Li3Pd8Pb5 [#221] by r2SCAN+rVV10 -> cell volume per atom 17.5 A^3/atom
Li2LaInTe4 [I-42m] by r2SCAN+rVV10 -> cell volume per atom 29.7 A^3/atom
Ra3Ba2Zr3O11 [#123] by r2SCAN -> cell volume per atom 16.9 A^3/atom
V3AuN [#221] by PBEsol -> cell volume per atom 12.1 A^3/atom
KPbIF4 [#107] by r2SCAN -> cell volume per atom 20.6 A^3/atom
Ba4Fe4O11 [#65] by r2SCAN -> cell volume per atom 13.2 A^3/atom
ThHfTe4I4 [#5] by r2SCAN+rVV10 -> cell volume per atom 37.6 A^3/atom
AgAu [#123] by PBEsol -> cell volume per atom 16.7 A^3/atom
HfNi [#62] by r2SCAN -> cell volume per atom 16.0 A^3/atom
Ga2Hf5N6 [#164] by r2SCAN -> cell volume per atom 13.0 A^3/atom
α-quartz silicon dioxide, uniaxial strain ∥ [0001]: +1.2% by BKS (force field) -> cell volume per atom 12.8 A^3/atom; vs measured: unstrained SiO2 (P3221): volume = 12.56 Å³/atom (298 K, diffraction)
ZnNBr2 [#10] by r2SCAN+D4 -> cell volume per atom 29.7 A^3/atom
BaPdAg3 [#107] by r2SCAN -> cell volume per atom 23.3 A^3/atom
PdIBr [#80] by r2SCAN+rVV10 -> cell volume per atom 29.7 A^3/atom
cesium hexabromobismuthate(III) [#167] by PBE -> cell volume per atom 48.4 A^3/atom
BaGe [Cmcm] by PBEsol -> cell volume per atom 31.6 A^3/atom; vs measured: volume = 32.45 Å³/atom (diffraction)